Task: estimate the r²SCAN result for Dy₃Ru₂Ge₃ [Cmcm].
Answer: nearest neighbours (Ru–Ge) 2.43 Å and nearest neighbours (Dy–Ge) 2.93 Å

Q: What does r²SCAN give for dicalcium cuprate [Immm]?
A: The longitudinal speed of sound is 7.17 km/s, the transverse speed of sound is 4.07 km/s and the Debye temperature is 571 K.
Experiment gives it a Debye temperature of 513 K (polycrystal, calorimetric, heat capacity fit).

Task: estimate the r²SCAN result for Ag₄PdF₇ [P1].
Answer: calculated band gap 0.42 eV

Task: estimate the r²SCAN result for Ti₅CoZn₄ [P4/mmm].
Answer: plasma frequency 2.90 eV, rms Fermi velocity 3.38 ×10⁵ m/s, resistivity times mean free path 22.2 ×10⁻¹⁶ Ω m², lowest plasma frequency 1.42 eV, highest plasma frequency 3.41 eV and resistivity times mean free path along best axis 16.2 ×10⁻¹⁶ Ω m²

Q: What does r2SCAN+rVV10 shifted to the HSE06 gap give for AuIn₅Te₈ [C2]?
A: The refractive index at long wavelengths is 3.17, the electronic permittivity is 10.1, the refractive index at 589 nm is 3.65, the birefringence at long wavelengths is 0.080, the birefringence at 589 nm is 0.378 and the onset of direct absorption at 1 per μm is 1.29 eV.

Q: What does r²SCAN give for La4RhPt2 [C2/m]?
A: The electrons per atom (filled shells, Pt 5d) is 8.9 and the band centre from the Fermi level (filled shells, Pt 5d) is -3.74 eV.

Task: estimate the HSE06 result for the point defect Zn(Na) in sodium zinc orthophosphate [P2₁/c].
Answer: transition level above valence band (+1/0) 4.92 eV, transition level below conduction band (+1/0) 0.94 eV, transition level above valence band (0/-1) 4.95 eV and transition level below conduction band (0/-1) 0.92 eV

Task: estimate the r²SCAN result for Sc₂Co₂Sn [Immm].
Answer: states at the Fermi level 0.47 per eV per atom

Task: estimate the optB88-vdW result for Sr₂AuAs [Fm3̄m].
Answer: lowest optical phonon at the zone centre (negative if imaginary) 68.13 cm⁻¹

Q: What does r²SCAN give for V₃W₃Sn₂ [R32]?
A: The field gradient Vzz (V) is -3.88 ×10²¹ V/m², the field gradient's asymmetry (V) is 0.06, the quadrupole coupling size (V) is 4.88 MHz, the highest NQR line (V) is 1.04 MHz, the field gradient Vzz (W) is -6.64 ×10²¹ V/m² and the field gradient's asymmetry (W) is 0.78.

Q: What does r²SCAN give for Ti₃Ni₂Si₄ [C2/m]?
A: The shear modulus is 72.8 GPa, the Young's modulus is 190 GPa, the Poisson ratio is 0.31, the density is 5.09 g/cm³, the hydrostatic bulk modulus is 159 GPa and the universal anisotropy index is 1.2.

Q: What does r²SCAN give for the Fᵢ–Fᵢ center in calcium difluoride [Fm3̄m]?
A: The binding energy (positive if they attract) (F_i(0) + F_i(0) → F_i–F_i(0)) is 0.13 eV, the binding energy (positive if they attract) (F_i(-1) + F_i(0) → F_i–F_i(-1)) is 0.10 eV and the binding energy (positive if they attract) (F_i(-1) + F_i(-1) → F_i–F_i(-2)) is -0.22 eV.

Task: estimate the r2SCAN with HSE06 band edges result for the CdS(0001)/Li interface (remark: this method failed a lab check: a barrier's change between two contacts on one III–V crystal; this method failed a lab check: a barrier's change between two nitrides or other such compounds on Si or Ge).
Answer: electron barrier -0.29 eV and hole barrier 2.45 eV

Task: estimate the r²SCAN result for Sr₂CaMg₉ [R3̄m].
Answer: absorption of a small sphere in water (400 to 700 nm) 23 μm²/μm³ and absorption of a small sphere in water (700 to 1350 nm) 3.6 μm²/μm³

Task: estimate the r²SCAN result for YbAu₂Si₂ [I4/mmm].
Answer: plasma frequency 4.77 eV, rms Fermi velocity 6.38 ×10⁵ m/s, resistivity times mean free path 14.4 ×10⁻¹⁶ Ω m², lowest plasma frequency 4.66 eV, highest plasma frequency 4.99 eV and resistivity times mean free path along best axis 12.5 ×10⁻¹⁶ Ω m²

Q: What does rev-vdW-DF2 give for ZrTiSe₂S₂ [P2/m] (-0.75% biaxial strain in the (100) plane)?
A: The density of states within about 0.2 eV of the Fermi level is 0.148 states/eV per atom, the energy relative to the unstrained cell is 1.277 meV/atom and the mean in-plane stress, positive in tension is -1.065 GPa.